Simulation summary

r2SCAN run on NaCdAs (space group P4/nmm, No. 129) finished: volume = 24 Å³ per atom [measured: NaCdAs (Pnma): volume = 22.71 Å³/atom (diffraction)]
r2SCAN run on Mg4Pt2Zn (space group R-3m, No. 166) finished: volume = 18 Å³ per atom